Computed values

According to r2SCAN meta-GGA, Y<sub>6</sub>Al<sub>2</sub>O (space group Fm-3m) has a distance to the convex hull of 77 meV per atom, a cohesion energy of 4.72 eV/atom, a density of states at the Fermi level of 0.67 per eV per atom, a γ<sub>bare</sub> of 14.13 mJ/(mol K²) and a density of 4.57 g/cm³.

According to r2SCAN, harmonic, TaNiGa (space group F-43m) (element: Ni) has an upper-to-lower edge frequency ratio of the lowest phonon band gap (r2SCAN, 1 if no gap) of 1.06, a zero-point energy E<sub>ZP</sub> from r2SCAN phonons of 36.4 meV per atom, a r2SCAN vibrational entropy at 298 K of 87.3 J/(mol K), a centroid of the Ni-projected phonon DOS calculated with r2SCAN of 249 cm^-1, a r²SCAN average force constant of nickel of 225 N/m and a single-axis r.m.s. atomic displacement √⟨u²⟩ of Ni at T = 0 K (r2SCAN meta-GGA) of 0.0358 Å.

According to r2SCAN meta-GGA, Li<sub>2</sub>CuP (space group P6<sub>3</sub>/mmc) has a distance to the convex hull of 0.0 meV per atom, a cohesion energy of 3.24 eV/atom, a density of states at the Fermi level of 0.09 per eV per atom, a γ<sub>bare</sub> of 0.84 mJ/(mol K²) and a density of 3.37 g/cm³.

At the r2SCAN meta-GGA level, Ti<sub>2</sub>Fe (space group I4/mmm) shows a distance to the convex hull of 65 meV per atom, a cohesion energy of 4.77 eV/atom, a density of states at the Fermi level of 1.22 per eV per atom, a γ<sub>bare</sub> of 8.61 mJ/(mol K²) and a density of 5.81 g/cm³.

At the PBEsol+DMFT level, CdCo<sub>2</sub>P<sub>2</sub> (space group I4/mmm) (+1.5% (100) biaxial strain, out-of-plane dimension fixed) shows a γ of 13.675 mJ/(mol K²).

According to r2SCAN meta-GGA, Pd<sub>7</sub>Sn (space group Fm-3m) has a distance to the convex hull of 10 meV per atom, a cohesion energy of 4.26 eV/atom, a density of states at the Fermi level of 1.02 per eV per atom, a γ<sub>bare</sub> of 19.20 mJ/(mol K²), a density of 11.6 g/cm³ and a formation energy per atom including spin-orbit coupling of -0.261 eV/atom.

According to r2SCAN meta-GGA, Ni4Rh3 (space group I4/mmm) has a distance to the convex hull of 39 meV per atom, a cohesion energy of 4.95 eV/atom, a density of states at the Fermi level of 0.99 per eV per atom, a γ<sub>bare</sub> of 16.38 mJ/(mol K²) and a density of 10.6 g/cm³.

According to r2SCAN meta-GGA, La<sub>2</sub>Ir<sub>3</sub>CuSn<sub>4</sub> (space group P-4m2) has a distance to the convex hull of 36 meV per atom, a cohesion energy of 5.23 eV/atom, a density of states at the Fermi level of 0.58 per eV per atom, a γ<sub>bare</sub> of 13.7 mJ/(mol K²), a density of 10.5 g/cm³ and a formation energy per atom including spin-orbit coupling of -0.607 eV/atom.

At the r2SCAN meta-GGA level, LaMg<sub>4</sub>Pd (space group Pmma) shows a distance to the convex hull of 14 meV per atom, a cohesion energy of 2.84 eV/atom, a density of states at the Fermi level of 0.71 per eV per atom, a γ<sub>bare</sub> of 10.02 mJ/(mol K²) and a density of 3.99 g/cm³.

At the r2SCAN+rVV10 level, Y8BTe3Se3 (space group R-3m) shows a distance to the convex hull of 79 meV per atom, a cohesion energy of 5.28 eV/atom, a density of states at the Fermi level of 0.53 per eV per atom, a γ<sub>bare</sub> of 18.9 mJ/(mol K²), a density of 5.43 g/cm³ and a formation energy per atom including spin-orbit coupling of -1.497 eV/atom.

At the r2SCAN meta-GGA level, InAl2P2Sb (space group Imm2) shows a lowest optical-branch frequency at the BZ center (negative for an imaginary mode) of 68.36 cm^-1, an average linear thermal expansion coefficient at 300 K of 4.346 ppm/°C, a macroscopic Grüneisen parameter at 300 K of 0.619, a Cp (300 K) of 132.30 J/(mol K) and a 298.15 K entropy of 168.48 J/(mol K).

At the PBEsol+DMFT level, Hf<sub>4</sub>CoZn (space group P4/mmm) shows a γ of 12.792 mJ/(mol K²).

When Rb2CO3 (P21/c) is measured, the standard entropy is 181.3 J/(mol K) (298.15 K, evaluated compilation). At the r2SCAN meta-GGA level, Rb<sub>2</sub>CO<sub>3</sub> (rubidium carbonate) (space group P2<sub>1</sub>/c) shows a S<sub>vib</sub>(50 K) of 28.8 J/(mol K), a S<sub>vib</sub>(100 K) of 74.4 J/(mol K), a S<sub>vib</sub>(200 K) of 136.2 J/(mol K), a S<sub>vib</sub>(298 K) of 177.0 J/(mol K), a S<sub>vib</sub>(600 K) of 261.0 J/(mol K) and a S<sub>vib</sub>(1000 K) of 330.6 J/(mol K).

At the r2SCAN meta-GGA level, ordered In<sub>0.5</sub>Ga<sub>2.5</sub>Sn<sub>2</sub> (space group P4/mmm) shows a distance to the convex hull of 201 meV per atom, a cohesion energy of 2.76 eV/atom, a density of states at the Fermi level of 0.46 per eV per atom, a γ<sub>bare</sub> of 5.40 mJ/(mol K²), a density of 6.86 g/cm³ and a formation energy per atom including spin-orbit coupling of 0.203 eV/atom.

At the r2SCAN meta-GGA level, Hf<sub>5</sub>AuSb<sub>3</sub> (space group P6<sub>3</sub>/mcm) shows a distance to the convex hull of 0.0 meV per atom, a cohesion energy of 5.35 eV/atom, a density of states at the Fermi level of 0.37 per eV per atom, a γ<sub>bare</sub> of 7.92 mJ/(mol K²), a density of 12.87 g/cm³ and a formation energy per atom including spin-orbit coupling of -0.600 eV/atom.

At the r2SCAN meta-GGA level, In<sub>2</sub>SnGeP<sub>4</sub> (space group Fmm2) shows a distance to the convex hull of 108 meV per atom, a cohesion energy of 3.29 eV/atom, a density of states at the Fermi level of 0.09 per eV per atom, a γ<sub>bare</sub> of 1.60 mJ/(mol K²), a density of 4.69 g/cm³ and a formation energy per atom including spin-orbit coupling of -0.099 eV/atom.

According to r2SCAN meta-GGA, a-B<sub>20</sub>Co<sub>10</sub>Fe<sub>57</sub>Nb<sub>13</sub> (remark: a learned potential made the glass) has a vibrational entropy (300 K) of 3.12 k_B per atom and a vibrational zero-point energy of 47.4 meV per atom.

According to PBEsol+DMFT, ErCoC (space group P4<sub>2</sub>/mmc) (+0.8% strain applied along the [100] axis) has a γ of 15.402 mJ/(mol K²).

According to PBEsol+DMFT, ZrVAs (space group Fmmm) has a γ of 5.949 mJ/(mol K²).

According to r2SCAN meta-GGA, KNaNdTaO<sub>5</sub> (space group P4/nmm) has a S<sub>vib</sub>(50 K) of 20.7 J/(mol K), a S<sub>vib</sub>(100 K) of 65.7 J/(mol K), a S<sub>vib</sub>(200 K) of 151.2 J/(mol K), a S<sub>vib</sub>(298 K) of 217.8 J/(mol K), a S<sub>vib</sub>(600 K) of 356.4 J/(mol K) and a S<sub>vib</sub>(1000 K) of 467.1 J/(mol K).

At the r2SCAN meta-GGA level, Zn<sub>2</sub>OSe (space group I-42d) shows an isochoric molar heat capacity at 50 K of 24.0 J/(mol K), an isochoric molar heat capacity at 100 K of 51.6 J/(mol K), an isochoric molar heat capacity at 200 K of 78.4 J/(mol K), an isochoric molar heat capacity at 298 K of 88.4 J/(mol K), an isochoric molar heat capacity at 600 K of 96.8 J/(mol K) and an isochoric molar heat capacity at 1000 K of 98.8 J/(mol K).

At the r2SCAN meta-GGA level, CaPd<sub>3</sub> (space group R-3m) shows a distance to the convex hull of 0.0 meV per atom, a cohesion energy of 4.17 eV/atom, a density of states at the Fermi level of 0.74 per eV per atom, a γ<sub>bare</sub> of 7.00 mJ/(mol K²) and a density of 8.16 g/cm³.

According to PBEsol+DMFT, Co<sub>2</sub>Ag<sub>2</sub>Cu (space group R3m) has a γ of 118.55 mJ/(mol K²).

According to PBEsol+DMFT, VSnPt2S8 (space group P3m1) has a γ of 45.85 mJ/(mol K²).

At the r2SCAN meta-GGA level, Mg3W2Al18 (space group Fd-3m) shows a distance to the convex hull of 0.0 meV per atom, a cohesion energy of 3.83 eV/atom, a density of states at the Fermi level of 0.24 per eV per atom, a γ<sub>bare</sub> of 12.9 mJ/(mol K²), a density of 3.97 g/cm³ and a formation energy per atom including spin-orbit coupling of -0.101 eV/atom.

According to r2SCAN meta-GGA, Er2(SeO3)3 (space group P-1) has an isochoric molar heat capacity at 50 K of 62 J/(mol K), an isochoric molar heat capacity at 100 K of 137 J/(mol K), an isochoric molar heat capacity at 200 K of 223 J/(mol K), an isochoric molar heat capacity at 298 K of 267 J/(mol K), an isochoric molar heat capacity at 600 K of 321 J/(mol K) and an isochoric molar heat capacity at 1000 K of 339 J/(mol K).

At the r2SCAN meta-GGA level, K2Sb(CO3)(PO4) (space group P21/m) shows a S<sub>vib</sub>(50 K) of 32 J/(mol K), a S<sub>vib</sub>(100 K) of 91 J/(mol K), a S<sub>vib</sub>(200 K) of 192 J/(mol K), a S<sub>vib</sub>(298 K) of 268 J/(mol K), a S<sub>vib</sub>(600 K) of 433 J/(mol K) and a S<sub>vib</sub>(1000 K) of 572 J/(mol K).

According to PBEsol+DMFT, a slab cut parallel to the (110) plane of TiAu<sub>2</sub>Al (thickness ~9 Å, Ga replacing the outermost Al atoms) has a γ of 19.832 mJ/(mol K²).

At the PBEsol+DMFT level, AuPd<sub>2</sub>AgSn<sub>2</sub> (space group P3m1) shows a γ of 4.476 mJ/(mol K²).

According to r2SCAN+rVV10, amorphous As33Sb26Se41 (remark: a learned potential made the glass) has a vibrational entropy (300 K) of 5.16 k_B per atom and a vibrational zero-point energy of 24.0 meV per atom.

At the PBEsol+DMFT level, LaRu<sub>2</sub>Al<sub>2</sub> (space group I4/mmm) shows a γ of 6.660 mJ/(mol K²).

At the r2SCAN meta-GGA level, Sr<sub>2</sub>Mg<sub>3</sub>Zn<sub>2</sub> (space group C2/m) shows a distance to the convex hull of 17 meV per atom, a cohesion energy of 1.81 eV/atom, a density of states at the Fermi level of 0.63 per eV per atom, a γ<sub>bare</sub> of 10.29 mJ/(mol K²) and a density of 3.31 g/cm³.